1. Ca3SiO in P63/mmc, temperature: 300: PET-OMat, anharmonic (SCPH), at 300 K, on a structure that the potential relaxed and DFT didn't mean atomic volume at 300 K by SCPH with a machine-learned force field (MLFF) 21.60 Å^3/atom [experiment: Ca3SiO (Pnma): volume = 20.98 Å³/atom (diffraction)]
2. cubic RbGeBr3 in Pm-3m, temperature: 300: PET-OMAD, anharmonic (SCPH), at 300 K (on a structure that the potential relaxed and DFT didn't) mean atomic volume at 300 K by SCPH with a machine-learned force field (MLFF) 33.38 Å^3/atom [experiment: RbGeBr3 (Pna21): volume = 34.80 Å³/atom (diffraction)]